Experimental results

Ca5Ge3 (I4/mcm, 32 atoms per cell) | lab-measured | unit cell volume 886.1 Å³
K2ZnCr4H4O16 (P-1, 27 atoms per cell, diffraction) | lab-measured | unit cell volume 366.5 Å³
CaCN2 (R-3m, hexagonal axes, 12 atoms per cell, diffraction) | lab-measured | unit cell volume 174.3 Å³
LiZn0.5Ti1.5O4 (alloy, spinel, P4332, 56 atoms per cell, with cation-ordering superstructure) | lab-measured | unit cell volume 586.4 Å³
Ca3N2 (Ia-3, Z = 16) | lab-measured | unit cell volume 1513 Å³
CaFe3O5 (Cmcm, 36 atoms per cell, diffraction) | lab-measured | unit cell volume 382.3 Å³
Mg2TiO4 (qandilite, Fd-3m, Z = 8, powder, 298 K, after cooling from 890 C, X-ray diffraction) | lab-measured | unit cell volume 601.3 Å³
Fe5SiB2 (tetragonal Cr5B3-type, I4/mcm, 32 atoms per cell, X-ray powder diffraction) | lab-measured | unit cell volume 319.4 Å³
CaPAu (P63/mmc, 6 atoms per cell, diffraction) | lab-measured | unit cell volume 122.8 Å³
Th6Mn23 (Th6Mn23 type, Fm-3m, Z = 4) | lab-measured | unit cell volume 1964 Å³
AgGaS2 (I-42d, Z = 4, experiment) | lab-measured | unit cell volume 338.4 Å³
NaTl (NaTl type, Fd-3m, Z = 8, Guinier X-ray diffraction) | lab-measured | unit cell volume 418.8 Å³